Simulation summary

Formula & Space group & Case & lab value & Functional & Volume [Å3/atom] \\
\hline
Zr6FeSb2 & P-62m & - & - & DFT-r2SCAN & 21.5 \\
SrCd2P2 & C2/m & - & - & PET-OMAD-S (machine-learned potential) & 23.1 \\
tungsten oxytrichloride & Imm2 & - & - & r2SCAN+rVV10 & 22.4 \\
delafossite AgInO2 & R-3m & - & volume 14.63 Å³/atom (diffraction) & PET-MAD-S 1.6+D3(BJ) (machine-learned potential) & 14.6 \\
PdSeS & P2_12_12_1 & - & - & optB86b-vdW & 20.4 \\
ordered In0.5Al0.5P & P3m1 & -3% (0001) biaxial strain & - & SCAN & 21.8 \\
BiGaO3 & Cm & - & - & DFT-PBEsol & 12.9 \\
CaRh2P2 & I4/mmm & - & - & DFT-r2SCAN & 15.6 \\
LiPdCd2 & Fm-3m & - & - & DFT-PBEsol & 16.6 \\
GaBPSb & P3m1 & -1.5% uniaxial strain along [0001] & - & DFT-PBE & 19.5 \\
Th3Ru4Os2P6 & I4/mmm & - & - & DFT-r2SCAN & 17.2 \\
Ba3Mn4Ni2P6 & P-3m1 & - & - & DFT-r2SCAN & 21.3 \\
Rb2Ca2O3(O2)5 & Pm & - & - & DFT-PBE & 15.8 \\
tellurium dioxide & P2_12_12_1 & - & volume 15.23 Å³/atom (diffraction) & r2SCAN+rVV10 & 15.1 \\
Y2S3 & I-42d & no spin & Y2S3 (P21/m): volume 23.57 Å³/atom (293 K, diffraction) & r2SCAN+rVV10 & 21.4 \\
Bi2Ge2Te5 & P3m1 & - & - & vdW-DF-cx & 30.5 \\
Rb2CoPdF6 & P4/mmm & - & - & r2SCAN+U & 15.0 \\
cubic boron arsenide & F-43m & -0.8% (111) biaxial strain & unstrained BAs (F-43m): volume 13.63 Å³/atom (diffraction) & GFN1-xTB (tight binding) & 12.9 \\
NaAsS2 & P2_1/c & - & volume 23.00 Å³/atom (diffraction) & r2SCAN+rVV10 & 22.7 \\
rock-salt scandium bismuthide & Fm-3m & - & - & DFT (LDA) & 25.3 \\
chalcopyrite cadmium germanium arsenide & - & - & - & DFT-r2SCAN & 25.3 \\
rock-salt lithium iodide & - & at 0.5 gigapascals & LiI (Fm-3m) at ambient pressure: volume 27.00 Å³/atom (diffraction) & PET-OMAD-S (machine-learned potential) & 25.1 \\
LuAuO2 & R-3m & - & - & r2SCAN+rVV10 & 15.4 \\
CrNi4Cu2Al & I4/mmm & - & - & DFT-PBE & 11.7 \\
Rb2CdTiO4 & I-4 & - & - & DFT (LDA) & 17.3 \\
W7Ta & P-4m2 & - & - & GFN1-xTB (tight binding) & 17.3 \\
Ac4Bi3Po & Pm-3m & - & - & r2SCAN+rVV10 & 40.2 \\
RbSnP & P6_3mc & - & - & r2SCAN+rVV10 & 30.9 \\
alpha-germanium telluride & - & - & GeTe (Fm-3m): volume 26.81 Å³/atom (diffraction) & PET-OMat-S (machine-learned potential) & 28.3 \\
La4As3P & Pm-3m & - & - & PET-OMAD-S (machine-learned potential) & 28.5 \\
delafossite copper aluminum oxide & R-3m & at 2 gigapascals & CuAlO2 (R-3m) at ambient pressure: volume 10.04 Å³/atom (diffraction) & PET-OMAD-S (machine-learned potential) & 9.8 \\
γ-TiCu & - & at 4.5 gigapascals & TiCu (P4/nmm) at ambient pressure: volume 14.22 Å³/atom (diffraction) & DFT-PBE & 14.0 \\